First-principles data

CaNbO₄H in P2₁; DFT (r2SCAN); crystallographic density Dx: 4.08 g cm⁻³; decomposition energy (negative if stable): 27 meV/atom; cohesive energy: 5.89 eV atom⁻¹
ZnMg₂P₂ in P3m1; r2SCAN+rVV10; crystallographic density Dx: 3.23 g cm⁻³; cohesive energy: 3.12 eV atom⁻¹
ordered WSe₀.₅Te₁.₅ in Pm, 2D sheet, 3 monolayers; PBE+D3(BJ); cleaving energy: 0.65 J/m2
Bi₄TeS₂ in R3m; DFT-PBEsol; net magnetization: 0.00 μB per atom
ordered K₂Se₀.₂₅S₀.₇₅ in Pm-3m; DFT-PBEsol; static dielectric constant ε0: 6.2
AlCu₂Co in P4/mmm; DFT-PBE; frequency of the lowest Γ-point optical mode (negative values denote imaginary frequencies): 163.8 1/cm
Al2TeO6 in P42/mnm, element: Te; a learned potential, harmonic, on a structure that the potential relaxed and DFT didn't; wavenumber of the lowest-lying q = 0 optical phonon computed with an ML potential (negative for an unstable mode): 157 1/cm; highest Γ-point phonon frequency without LO-TO splitting (machine-learning potential): 863 1/cm; MLIP-predicted frequency of the softest cell-doubling mode (negative for an unstable mode): 99 1/cm; wavenumber of the largest imaginary mode from a machine-learned force field (written as negative, 0 if absent): 0 1/cm; upper limit of the phonon spectrum predicted by an ML potential: 927 1/cm; MLIP-predicted mean phonon wavenumber: 491 1/cm
Ra₂CsBr₅ in I4/mcm; hybrid DFT (HSE06); theoretical energy gap: 5.43 eV
LaCI in C2/m; r2SCAN+rVV10; volume per atom: 28.3 Å^3/atom
ordered Cd₀.₅Zn₀.₅S in P-4m2; DFT-PBEsol; C13: 60.99 GPa; C33: 92.48 GPa; C44: 33.79 GPa; Poisson's ratio (Hill): 0.346; polycrystalline longitudinal sound velocity: 4.709 km s⁻¹; isotropic aggregate VS: 2.287 km s⁻¹
TaBaRbSe₄ in P2₁/m; DFT-PBE; theoretical energy gap: 2.11 eV
Li2CuMoWO8 in P1; DFT-PBE; bulk modulus: 69 GPa
TiSCl in Pmmn; rev-vdW-DF2; volume per atom: 19.4 Å^3/atom
PdAuSn3Bi3 in R3m; DFT (r2SCAN); formation energy from the elements: -0.10 eV atom⁻¹
Na2PtI6 in Fm-3m; r2SCAN with spin-orbit coupling; CBM spin splitting (r2SCAN): 0.000 meV; valence-band-edge spin splitting calculated with r²SCAN: 0.000 meV; coefficient of the k-linear term in the conduction-band-edge spin splitting calculated with r2SCAN: 0.00 eV Å; coefficient of the k-linear term in the valence-band-edge spin splitting calculated with r2SCAN: 0.00 eV Å
delafossite copper(I) gallium oxide in R-3m; WC; theoretical energy gap: 0.91 eV [experiment: band gap = 2.55 eV (powder, optical absorption)]
ThGeF₈ in Cm; r2SCAN+rVV10; bulk modulus: 33 GPa
Nb₂MgO₃N₂ in Cmcm; DFT (r2SCAN); net magnetization: 0.00 μB per atom
NbTiCAs in P4/mmm; AM05; theoretical energy gap: 0.00 eV
Bi₂LuO₄Br in P4/mmm; DFT-PBEsol; frequency of the lowest Γ-point optical mode (negative values denote imaginary frequencies): 58.59 1/cm; average lattice thermal conductivity at 300 K: 6.341 W/m-K; phonon thermal conductivity κph in the plane normal to c at 300 K: 8.801 W/m-K; κL,c(300 K): 1.421 W/m-K; isotopically pure lattice thermal conductivity κ_pure at 300 K, averaged over x, y and z: 6.360 W/m-K
CsCl-type cobalt monoaluminide, uniaxial [001] strain of +1%; DFT-PBEsol (remark: doubtful); average electron speed at the Fermi level: 2.920 10⁵ m/s
Ga2BAs2O8(AsO4) in C2; hybrid DFT (HSE06); formation energy from the elements: -1.61 eV atom⁻¹
rock-salt YbS in Fm-3m; r2SCAN+rVV10; formation energy from the elements: -2.51 eV atom⁻¹ [experiment: formation enthalpy = -97.9 kcal/mol (298 K)]
PdNiAc₂ in C2/m; DFT (r2SCAN); crystallographic density Dx: 9.58 g cm⁻³; cohesive energy: 4.45 eV atom⁻¹; N(EF): 0.65 per eV per atom
CaPt in Pm-3m, (110) surface; DFT-PBE; vacuum work function: 3.37 eV
InTeI in P2₁/c; DFT (r2SCAN); electronic dielectric constant: 6.27
B2NP in I-42d, +1.5% biaxial strain in the (110) plane; GFN1-xTB (tight binding); volume per atom: 8.9 Å^3/atom
In3N2P in P3m1; DFT (r2SCAN); formation energy from the elements: -0.02 eV atom⁻¹
silver tetrachloroaluminate (AgAlCl₄) in I-42m; r2SCAN+rVV10; net magnetization: 0.00 μB per atom
BiLaRa₂O₆ in C2/m; r2SCANh; formation energy from the elements: -2.54 eV atom⁻¹
Cs2BiGaBr6 in C2/m; rev-vdW-DF2; theoretical energy gap: 0.96 eV
Cs2GeI4 in I4/mmm, (211) surface; optB86b-vdW; E_surf: 0.22 J/m2